First-principles data

With r2SCAN+rVV10, we obtain for tetragonal AgK₅O₂Te (No. 123) a pressure coefficient of the band gap dE_g/dP of -31.9 meV/GPa, a calculated V(dE_g/dV) of 0.82 eV, a calculated rate of change of the minimum vertical gap with the natural logarithm of volume of 0.59 eV and an inverse volume compressibility of 25.7 GPa.
Calculations on monoclinic In₅Ag₄ (No. 12) with DFT-r2SCAN yield an absorptive part of the interband relative permittivity at 0.5 eV of 121, an absorptive part of the interband relative permittivity at 0.75 eV of 87, an absorptive part of the interband relative permittivity at 1 eV of 59, an absorptive part of the interband relative permittivity at 1.25 eV of 41, an absorptive part of the interband relative permittivity at 1.5 eV of 31 and an absorptive part of the interband relative permittivity at 2 eV of 21.
Calculations on monoclinic TiZrSr₂O₆ (No. 12) with rigid-ion Morse (force field) yield a K0 of 163 GPa.
With r2SCAN+rVV10, we obtain for monoclinic MoO₂Cl₂ (No. 9) a lowest Γ-point phonon frequency excluding acoustic modes (imaginary reported as negative) of 54.93 cm-1.
Calculations on Cs2Ag2TiS4 (P42/mcm) with DFT-PBEsol yield a lattice parameter a of 5.933 angstrom and a unit-cell parameter c of 13.601 angstrom. Measurements on it find a = 6.024, c = 13.566 Å (153 K, X-ray diffraction).
With PET-MAD-S 1.6 (machine-learned potential), we obtain for rhombohedral SnZr₂N (No. 166) an E_form of -1.22 eV atom⁻¹.
With DFT-r2SCAN, we obtain for the (100) surface of Ba2SrWO6 (I4/m) (ending in O over O and Ba2SrWO2, from the bulk band edges) a surface electron affinity of 2.46 eV.
With DFT-r2SCAN, we obtain for BaCu2In3 (P6/mmm) a CIELAB lightness L* of 84, an a* value of 2, a CIELAB b* of 8 and a C* value in CIELAB color space of 8.